First-principles data

formula	symmetry	case	method	remark	result	measured
CrTiSbO6	P42nm	-	r²SCAN+U and HSE06	signs depend on the cell's orientation	piezoelectric stress coefficient e15 -0.49 C m⁻²; piezoelectric stress coefficient e31 -0.50 C m⁻²; piezoelectric stress coefficient e33 0.16 C m⁻²	-
AgZn7Al4	P-3m1	-	DFT (r2SCAN)	-	C11 121 GPa; C12 63.9 GPa; C13 77.0 GPa; C33 145 GPa; C44 53.2 GPa; C14 4.6 GPa	-
TlHgCl3	Pnma	-	r²SCAN+rVV10	-	dNN(Hg–Cl) 2.43 Å; dNN(Tl–Cl) 3.19 Å	-
Ni2Ge2TeSe	P21	at the lattice parameters of Pt2Ge2TeSe	DFT-LDA	-	calculated bandgap energy 0.00 eV	-
B2AsP	P-4m2	-	PET-OMAD-S (machine-learned potential)	-	bulk modulus B 145 GPa	-
Mg2HgZnS4	I-42m	Hg vacancy, in the growth that favours it most	r²SCAN with HSE06 band edges	-	defect formation energy at the valence band maximum (q = +4) 1.20 eV; defect formation energy at the valence band maximum (q = +3) 1.06 eV; defect formation energy at the valence band maximum (q = +2) 1.15 eV; defect formation energy at the valence band maximum (q = 0) 3.19 eV; defect formation energy at the valence band maximum (q = -1) 3.54 eV; defect formation energy at the valence band maximum (q = -2) 5.16 eV	-
cubic PbS(100) contacted by rutile RuO2(100)	-	-	r²SCAN+rVV10 with HSE06 band edges	this method failed a lab check: a barrier's change between two metals on one substrate	EF − Ev at the interface -0.22 eV	-
tin tungstate	Pnma	-	DFT (r2SCAN)	-	bulk modulus B 11 GPa	SnWO4 (Pnna): bulk modulus 73.6 GPa (synchrotron powder XRD in a diamond-anvil cell)
Hg3TeI4	Cc	-	hybrid DFT (HSE06)	-	calculated bandgap energy 2.45 eV	-
In2SiS	P-4m2	-	DFT (r2SCAN)	-	cell volume per atom 27.2 A^3/atom	-
BaCeN2	P63/mmc	-	DFT (r2SCAN)	-	C11 187 GPa; C12 105 GPa; C13 57.8 GPa; C33 209 GPa; C44 33.7 GPa	-
CaYbAgSi3	Fmmm	-	DFT (r2SCAN)	-	plasma frequency 1.98 eV; rms electron group velocity at EF 3.10 ×10⁵ m/s; product of resistivity and mean free path 41.8 ×10⁻¹⁶ Ω m²; minimum plasma energy ħω_p 1.50 eV; max. plasma freq. 2.48 eV; best-axis ρλ 27.8 ×10⁻¹⁶ Ω m²	-
Hf2CoZn	P4/mmm	-	DFT (r2SCAN)	-	lightness in the CIE L*a*b* color space 76; CIE a* 1; CIELAB yellow-blue coordinate b* 2; chroma C* 3	-
Sr3Pd2Au2Ge4	Immm	-	DFT (r2SCAN)	-	Ge 4p electron count per atom (filled states) 3.3; band center ε_4p − EF of occupied Ge states -2.84 eV	-
ordered Ba0.75Sr0.1875Ca0.0625	P4/mmm	-	DFT (r2SCAN)	-	C11 14.8 GPa; C12 5.4 GPa; C13 9.1 GPa; C33 10.9 GPa; C44 9.5 GPa; C66 3.0 GPa	-
Ba2BiIrO6	Fm-3m	-	hybrid DFT (HSE06)	-	calculated bandgap energy 1.13 eV	-
AcPd4H6	P1	-	DFT (r2SCAN)	-	unscreened free-electron (Drude) plasma energy 3.14 eV; minimum Drude plasma frequency over polarization directions 2.65 eV; αs (opaque sample) 59 %; fraction of daylight transmitted by a 10-nm-thick film 42 %; mean interband ε″ (800–2500 nm) 14	-
Li2InGaTe4	I-4	-	r²SCAN+D3(BJ)-ATM	-	cell volume per atom 31.1 A^3/atom	-
CuHg2BS4	I-4	-	r²SCAN+SOC	The undoped crystal's own electrons and holes change the coefficient by 10 μV/K or more up to 10¹⁹ per cm³ at 600 K and up to 10²⁰ at 900 K, and the second set's often at heavier doping and lower temperature too. Those values, of which some even have their sign reversed, hang on the gap, and on giving electrons and holes the same relaxation time. r2SCAN usually makes a gap too narrow. HSE06 gives these bands a gap of 1.27 eV	S (undoped, τ ∝ 1/DOS, 300 K) -716 μV/K; S (undoped, τ ∝ 1/DOS, 600 K) -335 μV/K; S (undoped, τ ∝ 1/DOS, 900 K) -206 μV/K	-
K2Na2CeO4	C2/m	at 600 K	DFT (r2SCAN)	-	frequency at which the normalised accumulated lattice thermal conductivity reaches 50% 50 cm^-1; frequency at which the normalised accumulated lattice thermal conductivity reaches 90% 189 cm^-1	-
MoPd4Ni3	I4/mmm	under 6 GPa	DFT (PBEsol)	-	density of states within about 0.2 eV of the Fermi energy 1.167 states/eV per atom; DOS spin polarization near EF -14.96 %; highest spin magnetic moment among all atomic sites 0.219 Bohr magnetons	-
ZnGaPS	R3m	mobile electrons	r²SCAN+SOC	-	S (600 K, doping 1e+18 cm⁻³) -569 μV/K; S (600 K, doping 1e+19 cm⁻³) -373 μV/K; S (600 K, doping 1e+20 cm⁻³) -192 μV/K; S (600 K, doping 1e+21 cm⁻³) -84 μV/K	-
KBBF	R-3c	at T = 300 K	DFT (r2SCAN)	-	90% thermal conductivity accumulation frequency at 100 nm grain size 591 cm^-1	-
Ba3SnO4	Pmn21	-	hybrid DFT (HSE06)	-	ion-clamped dielectric constant 4.34; index of refraction (n) 2.08; optical birefringence 0.120; below-gap reflectance 0.123; optical polarizability 20.4 Å³ per formula unit	-
PtCu2In	P4/mmm	-	DFT (PBEsol)	without LO-TO splitting	maximum zone-center phonon frequency (no LO-TO splitting) 214 cm^-1	-
Tl2CeSe2Cl2	I4/mmm	-	r²SCAN+rVV10	-	energy separation ΔE to the next valence band 0.94 eV	-
wurtzite cadmium sulfide	P63mc	uniaxial strain ∥ [0001]: +2%, transverse dimensions constant	r²SCAN+D3(BJ)-ATM	-	lowest q = 0 optical phonon frequency ν_opt (minus sign if imaginary) 43.12 cm^-1; one-third of the trace of the high-frequency dielectric tensor 5.417; long-wavelength refractive index n∞ averaged over polarisation directions 2.327	unstrained CdS (P63mc): electronic permittivity 5.23, refractive index 2.44 (single crystal, at 633 nm, light polarisation listed as parallel, [100] acoustic wave)
Ca3SiO	Pnma	at T = 300 K	DFT (r2SCAN)	-	cubic anharmonic force as a percentage of the harmonic force at classical thermal displacements 14; 4ph percentage of the scattering rate of heat-carrying modes 16; Wigner coherence term as a percentage of total κL 15	-
LuMnF7	P21/m	-	r²SCAN+U shifted to the HSE06 gap	-	zero-frequency electronic refractive index 1.62; ion-clamped dielectric constant 2.62; real part of the complex refractive index at 589 nm 1.64; optical birefringence (λ → ∞) 0.038; 589 nm birefringence 0.041; Vd 35	-
MgNiPdSn	F-43m	-	DFT (r2SCAN)	-	abs. cross section per particle volume (small sphere in water, 400–700 nm) 18 μm²/μm³; abs. cross section per particle volume (small sphere in water, 700–1350 nm) 11 μm²/μm³	-
ZrRh3Ga2	P-3m1	-	DFT (r2SCAN)	-	Zr 4d PDOS at EF (states/eV/Zr atom) 0.58; Rh 4d PDOS at EF (states/eV/Rh atom) 0.72; Ga 4s PDOS at EF (states/eV/Ga atom) 0.015; Ga 4p PDOS at EF (states/eV/Ga atom) 0.34	-
Ba3W2O9	R-3c	at 300 K	DFT (r2SCAN)	-	median mean free path of heat-carrying phonons 7.3 nm; median phonon group velocity (heat-carrying modes) 2.2 km/s; median lifetime of heat-carrying phonons 3.4 ps	-